## FeOsO4 (space group I41md)
r²SCAN+U results
centroid of the Fe-projected phonon DOS: 233 1/cm
centroid of the Os-projected phonon DOS: 194 1/cm
centroid of the O-projected phonon DOS: 467 1/cm

## film of TaN(10$\bar{1}$1) (P$\bar{6}$2m) on t-HfO$_2$(100)
r²SCAN+rVV10 with HSE06 band edges results
remark: this method failed a lab check: a barrier's change between two metals on one substrate
Schottky barrier height for electrons: 1.95 eV
Schottky barrier height for holes: 4.35 eV

## Ho$_2$S$_3$ (space group Pnma)
r2SCAN meta-GGA results
stiffness matrix element C$_{11}$: 164 GPa
stiffness matrix element C$_{12}$: 51.7 GPa
stiffness matrix element C$_{13}$: 68.0 GPa
stiffness matrix element C$_{22}$: 172 GPa
stiffness matrix element C$_{23}$: 53.2 GPa
stiffness matrix element C$_{33}$: 115 GPa

## Sr$_2$SnO$_4$ (space group Cmce), Li$_\text{Sr}$ center
DD-RSH-CAM results
(+1/0) CTL above the VBM: 1.81 eV
(+1/0) CTL below the CBM: 4.33 eV
(0/-1) CTL above the VBM: 2.16 eV
(0/-1) CTL below the CBM: 3.98 eV

## ZrTa$_2$MoSi$_2$ (space group Cm)
r²SCAN+SOC results
average volume per atom: 16.3 Å^3/atom

## CaNi$_5$Zn$_7$ (space group Imm2)
r2SCAN meta-GGA results
colour parameter L*: 81
color coordinate a*: 2
b* (CIELAB color): 5
CIELAB chroma C*: 5

## LiSr$_2$Ge$_3$ (space group Fmmm)
r2SCAN meta-GGA results
remark: metallic, and in good metals electrons carry most of the heat
bulk modulus divided by modulus of rigidity: 1.26
compressional wave velocity: 4.52 km s⁻¹
shear sound velocity: 2.81 km s⁻¹
average sound speed v$_{avg}$: 3.10 km s⁻¹
T$_D$: 315 K
theoretical minimum κ$_L$: 0.66 W m⁻¹ K⁻¹

## trigonal BaSi$_2$, +0.75% isotropic strain within the (11$\bar{2}$0) plane
r²SCAN+D3(BJ) results
computed band-gap energy: 0.00 eV
observed: unstrained BaSi2 (Pnma): band gap = 1.24 eV (diffuse reflectance)

## Zn$_2$OS (space group I$\bar{4}$2d)
r²SCAN shifted to the HSE06 gap results
long-wavelength refractive index: 2.20
clamped-ion dielectric permittivity ε(∞): 4.84
real refractive index (589 nm): 2.31
static electronic birefringence: 0.012
589 nm birefringence: 0.001
threshold energy for direct absorption of 1 per micrometer: 2.65 eV

## SnIrTe$_4$ (space group C2/m)
r²SCAN+rVV10 results
bulk modulus B: 50 GPa

## Nb$_2$PdPt$_3$ (space group Pmm2)
r2SCAN meta-GGA results
Fermi-level density of states g(E$_F$) in the presence of SOC: 0.57 per eV per atom

## UScS3 (space group Cmcm), Sb substituting for S (site 1 of 2), 5.56% Sb
GGA-PBEsol results
unit cell dimension a: 3.674 Å
unit-cell edge length b: 12.07 Å
unit cell dimension c: 9.019 Å
average of the 4 shortest interatomic distances from the doping site: 2.890 Å
ΔV$_{atom}$/V$_{atom}$: 1.907 %

## HgBeS$_2$ (space group Pmn2$_1$)
r²SCAN shifted to the HSE06 gap results
computed excess of the optical onset over the energy gap: 0.23 eV
threshold energy for direct absorption of 10 per micrometer: 3.12 eV
α$_{dir}$(589 nm): 0.58 per μm
ideal solar cell efficiency η (thickness L = 0.5 μm, direct absorption): 16.3 %

## DySe$_2$ (space group P4/nmm)
r²SCAN + SOC results
remark: The undoped crystal's own electrons and holes change the coefficient by 10 μV/K or more up to 10²⁰ per cm³ at 300 K, up to 10²¹ at 600 K and up to 10²¹ at 900 K, and the second set's often at heavier doping and lower temperature too. Those values hang on the overlap, and on giving electrons and holes the same relaxation time. r2SCAN can close a real gap
300 K thermoelectric power (TEP) without doping: 0 uV/K
600 K thermoelectric power (TEP) without doping: 1 uV/K
900 K thermoelectric power (TEP) without doping: 1 uV/K

## PdCuAu$_{14}$ (space group P4/mmm)
r2SCAN meta-GGA results
maximum ρλ over the transport axes: 11.3 ×10⁻¹⁶ Ω m²

## LiCuGa2Te4 (space group I-4)
r²SCAN+rVV10 results
formation energy: -0.51 eV per atom

## Lu$_2$Mo$_2$O$_7$ (space group I4$_1$/a)
r²SCAN+U, Reuss's bound at 300 K results
Reuss bound on the bulk modulus at T = 300 K calculated with r²SCAN+U: 191.3 GPa

## K$_3$PdH$_5$ (space group P4/mbm), n-type conduction
r²SCAN + SOC results
thermopower at 900 K for a doping level of 1e+18 cm⁻³: -724 uV/K
thermopower at 900 K for a doping level of 1e+19 cm⁻³: -526 uV/K
thermopower at 900 K for a doping level of 1e+20 cm⁻³: -330 uV/K
thermopower at 900 K for a doping level of 1e+21 cm⁻³: -149 uV/K

## C8H8OS (space group P21/c)
r²SCAN+rVV10 results
E$_{hull}$: 213 meV per atom
E$_{coh}$: 4.87 eV per atom
crystal density: 1.46 g/cc

## alpha-quartz SiO$_2$, C$_\text{Si}$-Va$_\text{Si}$ pair
PBE0 results
remark: C_Si–v_Si(-2) has rearranged away from the named sites; the host may rearrange around C_Si–v_Si(-2); C_Si–v_Si(-2) may not be converged; C_Si–v_Si can rearrange into a lower defect; the host may rearrange around v_Si(-2)
complex binding energy for C$_\text{Si}$ (q = 0) + Va$_\text{Si}$ (q = -2) -> (C$_\text{Si}$–Va$_\text{Si}$) (q = -2) (> 0 is attractive): 1.24 eV

## Sc$_5$Ir$_6$Sn (space group Immm)
r2SCAN meta-GGA results
net magnetic moment μ: 0.07 μB per atom

## RhAlGe (space group F$\bar{4}$3m), (211) surface
r2SCAN meta-GGA results
E$_{surf}$: 1.31 J/m^2

## Sc3PtZn2 (space group P-3m1), (11-20) surface
r2SCAN meta-GGA results
E$_{surf}$: 1.37 J/m^2

## AsOF$_3$ (space group P1), p-type conduction
r²SCAN + SOC results
thermopower at 600 K for a doping level of 1e+18 cm⁻³: 768 uV/K
thermopower at 600 K for a doping level of 1e+19 cm⁻³: 570 uV/K
thermopower at 600 K for a doping level of 1e+20 cm⁻³: 372 uV/K
thermopower at 600 K for a doping level of 1e+21 cm⁻³: 177 uV/K

## Ag3Au(SO4)Te (space group P213)
r2SCAN meta-GGA results
net magnetic moment μ: 0.00 μB per atom

## Pt$_5$SiBi (space group P4/mmm)
r2SCAN meta-GGA results
absorptive part of the interband relative permittivity at 3 eV: 16
absorptive part of the interband relative permittivity at 5 eV: 7.6

## HfRhIrAl (space group F-43m)
r2SCAN meta-GGA results
unscreened plasma energy of the conduction electrons: 4.51 eV
lowest plasmon energy ħω_pl: 19.15 eV
solar-weighted absorptance of an optically thick sample: 51 %
luminous transmittance T$_{lum}$ for a 10 nm thin film: 31 %
average interband ε₂ between 800 and 2500 nm: 19

## Ce$_3$NdPm$_2$N$_6$ (space group C2/m)
r2SCAN meta-GGA results
N(E$_F$): 0.52 per eV per atom

## BaTmCo4O7 (space group P1)
r²SCAN+U results
remark: 4f levels left out
E$_{hull}$: 3 meV per atom
crystal density: 6.23 g/cc
non-4f contribution to the total magnetic moment: 0.00 μB per formula unit

## Nb$_3$Rh$_2$Pt (space group P4/mmm)
r2SCAN meta-GGA results
minimum Nb–Rh interatomic distance: 2.78 Å
d$_{NN}$(Pt–Pt): 2.83 Å

## K2AtF (space group P4/nmm)
r²SCAN shifted to the HSE06 gap + SOC results
long-wavelength refractive index: 1.73
clamped-ion dielectric permittivity ε(∞): 3.00
real refractive index (589 nm): 1.78
static electronic birefringence: 0.027
589 nm birefringence: 0.034
Abbe number V$_d$: 20

## CsBiSTe (space group R3m), (11$\bar{2}$0) surface, film thickness 8.7 Å
HSE06 hybrid DFT results
E$_{surf}$: 0.13 J/m^2